Calculated properties

With DFT (PBEsol), we obtain for Ni2Nb [Fd-3m, cubic] (-0.8% biaxial strain in the (001) plane) an electronic DOS in a window of about ±0.2 eV centered on the Fermi energy of 1.663 states/eV per atom, an energy difference ΔE with respect to the unstrained lattice of 1.766 meV/atom and an average in-plane normal stress (+ tensile, − compressive) of -2.626 GPa. With r2SCAN meta-GGA, we obtain for Ru6Ti5Hf [Immm, orthorhombic] an ε2^inter(3 eV) of 28 and an ε2^inter(5 eV) of 15. With r2SCAN meta-GGA, we obtain for ZnCdCsF6 [Imma, orthorhombic] a calculated Eg of 0.00 eV. With HISS, we obtain for InPt2Pd6 [Immm, orthorhombic] an atomic volume of 15.3 A^3/atom. Calculations on SnRu2La2 [C2/c, monoclinic] with r2SCAN meta-GGA yield a second-order elastic constant C46 of 4.3 GPa. Calculations on GaAlN2 [P3m1] with r2SCAN meta-GGA yield a slope of Eg(T) at 300 K from lattice expansion alone of -0.09 meV/K, a lattice expansion contribution to the zero-point renormalization of the band gap of -63 meV and a lattice-expansion term of the band-gap renormalisation at 300 K of -74 meV. With r2SCAN meta-GGA, we obtain for NH4MnAs3S6 [R3, rhombohedral] a calculated smallest direct band-gap energy Eg,dir of 2.09 eV. When it is measured, the band gap is 2.08 eV (optical absorption edge). Calculations on positive charge carriers (holes) in YLa2SbO7 [Imma, orthorhombic] with r2SCAN + spin-orbit coupling yield a maximum PF/τ at 300 K of 6.4 ×10¹⁰ W/(m K² s), a maximum PF/τ at 600 K of 13 ×10¹⁰ W/(m K² s) and a maximum PF/τ at 900 K of 16 ×10¹⁰ W/(m K² s). With r2SCAN+rVV10, we obtain for amorphous Hf54La46 oxide (remark: a learned potential made the glass) a mass density (ρ) of 7.80 g/cc. Calculations on In2ScSiSe2 [C2/c, monoclinic] (at 1 GPa) with DFT (PBEsol) yield an atomic volume of 22.5 A^3/atom. With r2SCAN meta-GGA, we obtain for lanthanum oxysulphate(20-1) [C2/c, monoclinic] (top layer 2 O, then O) an occupied surface-state level above the bulk VBM of 0.27 eV, an energy of the lowest unoccupied surface state below the CBM of 0.12 eV and a scalar surface stress ½ Tr f (positive if tensile) of 1.9 N/m. With r2SCAN meta-GGA, we obtain for Al4InP4Sb [R3m, rhombohedral] (+3% uniaxial strain along [11-20], other dimensions held) a frequency of the lowest Γ-point optical mode (negative values denote imaginary frequencies) of 44.18 cm^-1.